First-principles data

KMgAlF6 (space group Imma, #74) | r²SCAN | electron effective mass 0.59 m_e
DyPtGe (space group Pnma, #62) | r²SCAN | unscreened Drude plasma energy 4.12 eV | minimum unscreened ħω_p over polarizations 3.65 eV | lowest plasmon frequency 16.24 eV | absorptance averaged over the solar spectrum in the opaque limit 50 % | visible light transmittance of a 10 nm film 34 % | width of the photon-energy range with hyperbolic dispersion 0.00 eV
Sr2TiVO6 (space group C2/m, #12) | r²SCAN+U | E_above_hull 9 meV per atom | ρ 5.25 g cm⁻³
InAl4Sb5 (space group I-4, #82) | GGA-PBEsol | mean atomic volume 30.1 Å³/atom
Ca12Zn6Ga (space group Im-3, #204) | r²SCAN | electric field gradient V_zz at Ca 1.37 ×10²¹ V/m² | η of the EFG at Ca 0.13 | Ca NQCC (absolute value) 1.35 MHz | highest ν_NQR(Ca) 0.288 MHz | electric field gradient V_zz at Zn 4.07 ×10²¹ V/m² | η of the EFG at Zn 0.87
PdPtBe2 (space group Fm-3m) | r²SCAN | formation energy from the elements -0.69 eV/atom
Rb3NpO4(OH)2·3H2O (space group C2/c, #15) | r²SCAN | vibrational frequency with the highest IR intensity 3105 cm^-1 | absolute infrared intensity of the most intense band 3572 km/mol | ΣI_IR 18649 km/mol | max. polar LO freq. 3653 cm^-1
C6H2B2Cl2Se4 (space group P-1, #2) | HSE06+D3(BJ) | electron effective mass 1.19 m_e
Cs3P6N11 (space group P4132), at 600 K | r²SCAN | median mean free path of heat-carrying phonons 4.4 nm | median phonon group velocity (heat-carrying modes) 2.3 km s⁻¹ | median τ_ph (heat carriers) 5.8 ps
CdBeS2 (space group I-42d, #122), Cd_S center | r²SCAN with HSE06 band edges | number of unpaired electrons in the +2 charge state 0.00 | number of unpaired electrons in the +1 charge state 1 | number of unpaired electrons in the 0 charge state 0.00 | number of unpaired electrons in the -1 charge state 1 | number of unpaired electrons in the -2 charge state 0.00
CdHg4S2Se3 (space group Imm2, #44) | r²SCAN+rVV10 | formation energy from the elements -0.34 eV/atom
double perovskite Ba2CdTeO6 | HSE | computed widest band gap in the vicinity of the Fermi level 2.869 eV | computed energy separation between the highest filled and lowest empty states 2.869 eV; vs experimental value: Ba2CdTeO6 (I4/m): band gap 3.3 eV (powder, diffuse reflectance)
Ti2Mn3Si4 (space group Cmce) | r²SCAN | D(E_F) 0.51 per eV per atom
Ag6Mo10O33 (space group P-1, #2) | r²SCAN | G 17.2 GPa | elastic modulus 47.3 GPa | Poisson's ratio 0.38 | ρ 5.44 g cm⁻³ | bulk modulus 58.9 GPa | universal anisotropic index 4.8; vs experimental value: density 5.26 g/cm³ (single crystal, X-ray density)
Zn2GaGe (space group Pmma, #51) | MACE-MPA-0 (machine-learned potential) (remark: doubtful: it relaxed to a cell whose proportions differ from the given one's by over 8%; without LO-TO splitting) | ω_max(Γ) 153 cm^-1
Ag2AuTlTiSe4 (space group P-42m, #111) | GGA-PBEsol | mean atomic volume 27.1 Å³/atom
ferroelectric lithium niobate | HSE | mean atomic volume 10.5 Å³/atom; vs experimental value: volume 10.62 Å³/atom (293 K, diffraction)
CuCoO3 (space group R-3, #148) | r²SCAN+U (remark: One compound that might be among its lowest competing phases, Cu5Co19O32 (structure by analogy, space group R3m, with 56 atoms in its primitive cell), went uncalculated, so the energy above the hull may be too low) | E_above_hull 40 meV per atom
Gd2Au5Al10Si2 (space group I4/mmm) | r²SCAN | Gd spin moment magnitude (with SOC) 7.09 μ_B
InP(110) [F-43m]/InGaP2(112) [P-4m2] [zincblende (110)] interface, coincidence cell 2 | r²SCAN+rVV10 with dielectric-dependent hybrid r²SCAN band edges (remark: not checked against measurements) | VBM of the film relative to the substrate 0.02 eV | CBM of the film relative to the substrate -0.34 eV
KSi2P3 (space group C2/c, #15), V_P center, Wyckoff site 8f, x = 0.15, y = 0.32, z = 0.82, optimal growth conditions for forming this defect | r²SCAN with HSE06 band edges | formation energy in the +1 charge state with the Fermi level at the valence band maximum 1.20 eV | formation energy in the 0 charge state with the Fermi level at the valence band maximum 1.94 eV | formation energy in the -1 charge state with the Fermi level at the valence band maximum 3.09 eV
amorphous Si93O7 (2.376 g/cc) | r²SCAN+rVV10 (remark: a learned potential made the glass) | mean Born effective charge (BEC) on oxygen atoms -2.76 e | mean Born effective charge (BEC) on silicon atoms 0.21 e
KCd(NO2)3 (space group R3) | r²SCAN | formation energy from the elements -0.70 eV/atom
Cd2AsI (space group I-42d, #122) | r²SCAN+rVV10 | bulk modulus K 35 GPa